1. AlCu2Si2As3Se2 [Imm2]: hybrid DFT (HSE06) net moment 0.0 μB per atom
2. AlN (aluminum nitride) [Fm-3m], -0.5% (001) biaxial strain: DFT (r2SCAN) volume 8 Å³ per atom [experimental value: unstrained AlN (P63mc): volume = 10.43 Å³/atom (diffraction)]
3. PaCe2Li3S6 [C2/m]: DFT (r2SCAN) electrons per atom (filled shells, Ce 5d) 1.8, electrons per atom (filled shells, Ce 4f) 1.3, band centre from the Fermi level (filled shells, Ce 4f) -0.86 eV, electrons per atom (filled shells, Pa 6d) 2.4, electrons per atom (filled shells, Pa 5f) 1.9, band centre from the Fermi level (filled shells, Pa 5f) -1.56 eV
4. Sc6Ni5Ga [Cmmm]: DFT (r2SCAN) states at the Fermi level 0.70 per eV per atom
5. MgZn2Ga5 [Immm]: DFT (r2SCAN) mean Bader basin volume (Mg) 9.5 Å³, mean Bader basin volume (Zn) 19.1 Å³, mean Bader basin volume (Ga) 19.0 Å³
6. Cd2MgO3 [P-3m1]: DFT (r2SCAN) mean electron mass 0.22 electron masses
7. SnRh3Sr2 [R-3m]: DFT (r2SCAN) elastic constant (C11) 159 GPa, elastic constant (C12) 56.2 GPa, elastic constant (C13) 72.9 GPa, elastic constant (C33) 185 GPa, elastic constant (C44) 34.7 GPa, elastic constant (C14) 8.6 GPa
8. InRhSr2Ba [P4/mmm]: DFT (r2SCAN) states at the Fermi level 0.62 per eV per atom
9. CsCdHgGaSe4 [C2]: SevenNet-0 (machine-learned potential) (remark: doubtful: the cell and its end members may not have kept one structure) energy of mixing from CsHg2GaSe4 and CsCd2GaSe4 in the I222 structure 18.21 meV/atom
10. VIn2NaF6 [R-3m]: r2SCAN+U effective density of valence states at 300 K 1.1e+21 per cm³, distance to the next valence band of its spin 0.00 eV, distance to the valence top of the other spin 0.78 eV
11. Hg3O2Cl2 [P21/c], hole carriers: r2SCAN+SOC (remark: The undoped crystal's own electrons and holes change the coefficient by 10 μV/K or more up to 10¹⁹ per cm³ at 600 K and up to 10²⁰ at 900 K, and the second set's often at heavier doping and lower temperature too. Those values, of which some even have their sign reversed, hang on the gap, and on giving electrons and holes the same relaxation time. r2SCAN usually makes a gap too narrow. HSE06 gives these bands a gap of 1.29 eV) highest power factor over relaxation time (300 K) 15 ×10¹⁰ W/(m K² s), highest power factor over relaxation time (600 K) 28 ×10¹⁰ W/(m K² s), highest power factor over relaxation time (900 K) 33 ×10¹⁰ W/(m K² s)
12. Ta2CrMo [P4/mmm]: DFT (PBEsol) density of states within about 0.2 eV of the Fermi level 0.834 states/eV per atom, mean Fermi velocity 5.552 10⁵ m/s
13. Pt3ScSr2Ge4 [P-4m2]: DFT (r2SCAN) field gradient Vzz (Sr) 2.62 ×10²¹ V/m², field gradient's asymmetry (Sr) 0.22, quadrupole coupling size (Sr) 19.3 MHz, highest NQR line (Sr) 3.21 MHz, field gradient Vzz (Sc) 0.91 ×10²¹ V/m², field gradient's asymmetry (Sc) 0.00
14. Sn3Rh3Zr3LiNa2 [Imm2]: MACE-MPA-0 (machine-learned potential) energy of formation -0.5 eV per atom
15. Zr [R-3m], (01-18) surface: r2SCAN+D4 surface energy 1.8 J/m² [experimental value: Zr (α (hcp), P63/mmc): mean surface energy = 1.9 J/m²]
16. ZnP2 (zinc diphosphide) [Pna21], conduction electrons: HSE06+SOC Seebeck coefficient at 600 K (doping 1e+18 per cm³) -613 μV/K, Seebeck coefficient at 600 K (doping 1e+19 per cm³) -416 μV/K, Seebeck coefficient at 600 K (doping 1e+20 per cm³) -226 μV/K, Seebeck coefficient at 600 K (doping 1e+21 per cm³) -78 μV/K